Computed values

compound	symmetry	functional	highest atomic fraction in aqueous or gaseous species (excluding O and H atoms) at pH 0 over the potential range 1.23 to 1.8 V [%]	worst-case Pourbaix instability (pH = 0, E = 1.23 to 1.8 V) [eV atom⁻¹]
Mn₂Nb₂O₉	C2/m	a Pourbaix diagram (r2SCAN+U, with tabulated energies of ions and oxides)	50	0.16